Calculated properties

Calculations on Sc<sub>5</sub>Hf<sub>3</sub>N<sub>8</sub> (R-3m) with DFT (r2SCAN) yield a B<sub>0</sub> of 237 GPa.
Calculations on a F-43m InSb(110)/P6<sub>3</sub>/mmc BaAgSb(10-12) junction with r²SCAN+rVV10 yield a work per unit area to separate the interface into two free surfaces of 0.888 J/m^2, a minimum interfacial distance of 2.87 angstrom and an interface dipole of 1.11 eV.
With r²SCAN+rVV10, we obtain for Ra<sub>2</sub>NpS<sub>6</sub> (P4<sub>2</sub>/nmc) a Ra-site V<sub>zz</sub> of 15.4 ×10²¹ V/m² and an asymmetry parameter of the electric field gradient at Ra of 0.28.
With DFT-PBEsol, we obtain for a neutral Co-on-Ti antisite (site 2 of 2) in Ti2Ir2Co2GaAl (P-4m2) (32-atom cell) a mean outward relaxation of the nearest neighbours around the defect of -0.028 angstrom and a largest displacement magnitude among host-lattice atoms of 0.036 angstrom.
With hybrid DFT (HSE06), we obtain for a (110)-oriented surface of TaMo<sub>10</sub> (C2/m) (8.3 Å slab) a calculated band gap of 0.00 eV.
Calculations on Ca<sub>2</sub>PdAu (Fm-3m) (under biaxial strain of -1% in the (110) plane) with PET-OMat-S (machine-learned potential) yield a wavenumber of the lowest-lying optical phonon at the Brillouin zone centre (negative if imaginary) of 47.18 cm⁻¹.
With DFT (r2SCAN), we obtain for Ni<sub>4</sub>InSi (Pmc2<sub>1</sub>) a DOS at the Fermi level of 0.32 per eV per atom.
With r²SCAN with HSE06 band edges, we obtain for crystalline TaAlC2 on amorphous ZrO2 with 2 O/nm² between them (remark: a learned potential made the glass; doubtful) a Φ<sub>Bp</sub> of 4.316 eV.
With r²SCAN+U, we obtain for Mg<sub>2</sub>NbMoO<sub>6</sub> (R3) a Néel temperature of 19 K, a mean-field estimate of the ordering temperature of 25 K, a Curie–Weiss temperature of -24 K, a bandwidth of the spin-wave dispersion of 4.4 meV, a maximum magnon velocity of 3.0 km/s and a min. magnon speed of 1.7 km/s.
With DFT (r2SCAN), we obtain for M'-yttrium orthotantalate (biaxially strained by +2% in the (100) plane, cell otherwise fixed) a static ε<sub>r</sub> of 18.4.
With r²SCAN+rVV10, we obtain for a (100)-oriented surface of PbS<sub>3</sub> (P2<sub>1</sub>/m) (top layer Pb, then S) a direction-averaged surface stress (tensile positive) of 0.0 N/m.
Calculations on a (110)-oriented surface of V<sub>4</sub>Mo<sub>4</sub>Cr (I4/mmm) (6.4 Å slab) with DFT (r2SCAN) yield a N(E) within ~0.2 eV of E<sub>F</sub> of 1.029 states/eV per atom.
Calculations on Pt substituting for Ni (site 2 of 3) in Pd3Ni3GeSi5 (P4mm) (1 in 12) with DFT-PBEsol yield a ΔE<sub>sub</sub> of -0.37 eV.
Calculations on the point defect Ga<sub>Si</sub> (site 4 of 4) in CoPd<sub>3</sub>Si<sub>4</sub> (Pm) (1 in every 16 substituted) with r²SCAN+rVV10+SOC yield a N(E) within ~0.4 eV of E<sub>F</sub> of 0.232 states/eV per atom.
With v2-sregTM, we obtain for ScMnFeB<sub>2</sub> (I-4m2) a N(E) within ~0.4 eV of E<sub>F</sub> of 0.532 states/eV per atom, an electron spin polarization in an energy window around E<sub>F</sub> of 28.52 % and a maximum spin magnetic moment on a single atom of 1.680 Bohr magnetons.
Calculations on BaSiO<sub>3</sub> (barium metasilicate) (C2/c) with DFT (r2SCAN) yield a second-order elastic constant C<sub>46</sub> of -2.7 GPa.
With r²SCAN+U, we obtain for SrV<sub>6</sub>O<sub>11</sub> (Cc) a Curie–Weiss temperature of 70 K.
With PBEsol+D3(BJ), we obtain for ZnSiN2 (R-3m) (+1.6% uniaxial strain along [0001]) a directional harmonic mean hole mass ⟨1/m<sub>h</sub>*⟩⁻¹ of 0.647 m0.
Calculations on Fr<sub>2</sub>YbF<sub>6</sub> (P-62m) with DFT (r2SCAN) yield an E above hull of 73 meV atom⁻¹, a density of 7.22 g/cc and an energy of formation including the spin-orbit interaction of -3.101 eV atom⁻¹.
With DFT (r2SCAN), we obtain for DyAsSe (Pnma) (at 600 kelvin) (remark: metallic, and in good metals electrons carry most of the heat; the lattice part leaves out scattering by electrons, so may be too high) a phononic part of the thermal conductivity of 2.8 W/(m K), a κ<sub>L</sub> (isotopically pure) of 2.8 W/(m K), a κ<sub>L</sub> at 100 nm grain size of 2.4 W/(m K), a lattice heat diffusivity of 1.5 mm²/s, a C<sub>V</sub> of 1.85 MJ/(m³ K) and a mode-heat-capacity-weighted average anharmonic linewidth as a percentage of frequency of 1.7.
Calculations on SrPt4Si12 (Im-3) with DFT (r2SCAN) (remark: metallic, and in good metals electrons carry most of the heat) yield a B/G ratio of 15.3, a v<sub>l</sub> of 4.65 km/s, a speed of sound (transverse waves) of 1.14 km/s, a mean sound speed of 1.30 km/s, a Θ<sub>D</sub> of 150 K and a κ<sub>L</sub>,min of 0.57 W/(m K).
Calculations on the junction between Si<sub>1−x</sub>Ge<sub>x</sub> (x = 0.6875) and Si<sub>0.75</sub>Ge<sub>0.15625</sub>Sn<sub>0.09375</sub>, strained to Ge (001) with HSE06+SOC yield a conduction-band offset (Si<sub>0.75</sub>Ge<sub>0.15625</sub>Sn<sub>0.09375</sub> minus Si<sub>0.3125</sub>Ge<sub>0.6875</sub>) of -0.284 eV and a calculated energy gap of Si<sub>0.3125</sub>Ge<sub>0.6875</sub> of 0.753 eV.
Calculations on Cu<sub>2</sub>BeSnS<sub>4</sub> (I-4) with hybrid DFT (HSE06) yield a calculated lowest direct bandgap of 1.74 eV and a calculated fundamental gap including spin–orbit effects of 1.74 eV.
With DFT (r2SCAN), we obtain for ScPtGa (Pnma) an occupation n_3d per Sc atom of 1.8, a Sc 3d-band center vs. E<sub>F</sub> (occupied states) of -2.43 eV, an occupation n_5d per Pt atom of 8.9, a Pt 5d-band center vs. E<sub>F</sub> (occupied states) of -3.86 eV, an occupation n_4s per Ga atom of 1.2 and a Ga 4s-band center vs. E<sub>F</sub> (occupied states) of -7.02 eV.
With DFT (r2SCAN), we obtain for MgInGa<sub>4</sub> (F-43m) a V/N of 19.7 A^3/atom.
With DFT (r2SCAN), we obtain for BaSr<sub>2</sub>In<sub>4</sub> (Immm) a B<sub>0</sub> of 29 GPa.
With DFT-PBE, we obtain for Tl<sub>2</sub>Hg<sub>3</sub>S<sub>4</sub> (C2/c) (remark: it relaxed far from the starting structure) a V/N of 29.6 A^3/atom. Experiment gives Tl2Hg3S4 (C2/c) a volume of 25.07 Å³/atom (293 K, diffraction).
Calculations on ErAuCu<sub>4</sub> (F-43m) (biaxially strained by +2.4% in the (001) plane, cell otherwise fixed) with rMS-RPBEl yield a net spin moment of 0.46 μ_B/atom.
Calculations on the point defect In<sub>i</sub> in SrIn<sub>2</sub>S<sub>4</sub> (strontium thioindate) (Fddd) with r²SCAN+rVV10 with HSE06 band edges (remark: further charges may be stable) yield a number of unpaired spins in charge state +3 of 0.00, a number of unpaired spins in charge state +2 of 1 and a number of unpaired spins in charge state +1 of 0.00.
Calculations on Sc4RhAg2In (R-3m) with DFT (r2SCAN) yield a calculated band gap of 0.00 eV.
With hybrid DFT (HSE06), we obtain for I-42d CuAlSe<sub>2</sub>(110)/F-43m SiGe(110) (remark: not checked against measurements) a valence-band offset (CuAlSe<sub>2</sub> minus SiGe) of -1.13 eV.
With DFT (r2SCAN), we obtain for CrCo<sub>6</sub>Al<sub>5</sub> (Cmmm) a second-order elastic constant C<sub>44</sub> of 149 GPa, a second-order elastic constant C<sub>55</sub> of 153 GPa and a second-order elastic constant C<sub>66</sub> of 52.5 GPa.